compound  symmetry  functional  result  measured
orthorhombic As1 Li1 Ni1 O4  Pnma, #62  r²SCAN+U  enthalpy of formation -1.69 eV atom⁻¹  -
hexagonal Ge4 Hf1 Ni6  P-6m2, #187  r2SCAN meta-GGA  ħω_p 2.87 eV; root-mean-square Fermi velocity 2.42 ×10⁵ m/s; bulk resistivity × electron mean free path 17.2 ×10⁻¹⁶ Ω m²; smallest principal plasma frequency 2.77 eV; maximum Drude plasma frequency 3.07 eV; ρ_0λ along the best axis 14.1 ×10⁻¹⁶ Ω m²  -
monoclinic Ca3 Co2 O6  C2/c, #15  r²SCAN+U  inverse volume compressibility 123 GPa  Ca3 Co2 O6 (R-3c): bulk modulus 154 GPa (powder, 295 K, synchrotron XRD in a diamond anvil cell to 32 GPa)
IrPtSn4  P4/mmm  r²SCAN+rVV10  N(E) within ~0.2 eV of E_F 0.224 states/eV per atom  -